Computed values

We ran PBEsol+DMFT on Rh3W (space group Pm-3m) and found that its Sommerfeld coefficient γ is 8.224 mJ/(mol K²). When AlCu2Ti (space group P6_3/mmc) is calculated with PBEsol+DMFT, the Sommerfeld coefficient γ is 4.600 mJ/(mol K²). When Co2Hf4NiPt (space group Pm) (SL with (m, n) = (1, 1)) is calculated with PBEsol+DMFT, the Sommerfeld coefficient γ is 14.776 mJ/(mol K²). We ran PBEsol+DMFT on MoRu2 (space group I4/mmm) and found that its Sommerfeld coefficient γ is 11.838 mJ/(mol K²). When C2NiY (space group Amm2) is calculated with PBEsol+DMFT, the Sommerfeld coefficient γ is 3.056 mJ/(mol K²). We ran PBEsol+DMFT on AgCo6Ni (space group P4/mmm) (at 9 GPa) and found that its Sommerfeld coefficient γ is 177.76 mJ/(mol K²). When Co3Ni3Pt2 (space group Pmmm) (SL with (m, n) = (1, 1)) is calculated with PBEsol+DMFT, the Sommerfeld coefficient γ is 164.64 mJ/(mol K²). When CoPt3Si4Y2 (space group P-4m2) is calculated with PBEsol+DMFT, the Sommerfeld coefficient γ is 21.66 mJ/(mol K²). When the (11-20) surface of La2RuSi (space group R3m) (4.2 Å film) is calculated with PBEsol+DMFT, the Sommerfeld coefficient γ is 14.208 mJ/(mol K²). When CrMo2N5W2 (space group P3m1) (P3m1 site ordering, fraction of unlike pairs = 9%) is calculated with PBEsol+DMFT, the Sommerfeld coefficient γ is 39.86 mJ/(mol K²). We ran PBEsol+DMFT on dinickel silicide (Ni2Si) (space group Pmmn) and found that its Sommerfeld coefficient γ is 3.033 mJ/(mol K²). We ran PBEsol+DMFT on a (110) slab of In2O7V2 (space group C2/m) (t_film = 15.4 Å) and found that its Sommerfeld coefficient γ is 18.63 mJ/(mol K²). When CrN4Ta4W3 (space group I4mm) (-1.5% equibiaxial strain in (001)) is calculated with PBEsol+DMFT (remark: doubtful: the k-mesh, or the interpolation on it, may be too coarse), the Sommerfeld coefficient γ is 11.33 mJ/(mol K²). We ran PBEsol+DMFT on a (100) slab of NiSn4 (space group P4/nbm) (t_film = 6.3 Å) and found that its Sommerfeld coefficient γ is 3.555 mJ/(mol K²). When MnAs2 (space group Pnnm) is calculated with PBEsol+DMFT, the Sommerfeld coefficient γ is 25.101 mJ/(mol K²). When a (110) slab of Ni3Sr2 (space group Cmce) (t_film = 6.7 Å) is calculated with PBEsol+DMFT, the Sommerfeld coefficient γ is 25.145 mJ/(mol K²). When antiperovskite Co3InN is calculated with PBEsol+DMFT, the Sommerfeld coefficient γ is 35.830 mJ/(mol K²). When Ag4BNi2Ti2 (space group I4/mmm) (using the Ti2Rh4Ni2B cell parameters) is calculated with PBEsol+DMFT, the Sommerfeld coefficient γ is 44.991 mJ/(mol K²). We ran PBEsol+DMFT on HfZr2Ni4As4 (space group Pm) and found that its Sommerfeld coefficient γ is 5.24 mJ/(mol K²). When half-Heusler MgNiSb is calculated with PBEsol+DMFT, the Sommerfeld coefficient γ is 4.023 mJ/(mol K²). We ran PBEsol+DMFT on a (110) slab of GaNiPtRh (space group F-43m) (t_film = 6.3 Å) and found that its Sommerfeld coefficient γ is 25.568 mJ/(mol K²). When a (10-11) surface slab of CCr2Pd2 (~7 Å thick, indexed on the ordered crystal's axes, outermost Cr replaced by Ti) is calculated with PBEsol+DMFT, the Sommerfeld coefficient γ is 10.835 mJ/(mol K²). We ran PBEsol+DMFT on BaNiP2V (space group I-4m2) (+2% biaxial strain in (001), no Poisson relaxation) and found that its Sommerfeld coefficient γ is 27.820 mJ/(mol K²). We ran PBEsol+DMFT on Ga4Mn (space group Im-3m) (+2% biaxial strain in (001), no Poisson relaxation) and found that its Sommerfeld coefficient γ is 20.570 mJ/(mol K²). As measured, Ga4Mn (Im-3m) has a Sommerfeld coefficient of 9.15 mJ/(mol K²) (at low temperatures, by relaxation calorimetry, on several crystals glued together). When CdCoRhSc (space group Imm2) is calculated with PBEsol+DMFT, the Sommerfeld coefficient γ is 11.128 mJ/(mol K²). When BCTi (space group P6_3/mmc) is calculated with PBEsol+DMFT, the Sommerfeld coefficient γ is 4.488 mJ/(mol K²). When AlIrTiW (space group F-43m) (using the NbIrTiAl cell parameters) is calculated with PBEsol+DMFT, the Sommerfeld coefficient γ is 17.156 mJ/(mol K²). We ran PBEsol+DMFT on MgRhCo2C (space group P4/mmm) (+2.25% biaxial strain in the (001) plane) and found that its Sommerfeld coefficient γ is 24.355 mJ/(mol K²). We ran PBEsol+DMFT on NiSSe (space group P2_13) and found that its Sommerfeld coefficient γ is 9.150 mJ/(mol K²). We ran PBEsol+DMFT on CoIn4 (space group I4/mmm) and found that its Sommerfeld coefficient γ is 13.950 mJ/(mol K²). When a (100) slab of CFeLaN (space group P4/nmm) (t_film = 7.2 Å) is calculated with PBEsol+DMFT, the Sommerfeld coefficient γ is 6.268 mJ/(mol K²). We ran PBEsol+DMFT on NiP2Si (space group R3m) and found that its Sommerfeld coefficient γ is 4.292 mJ/(mol K²).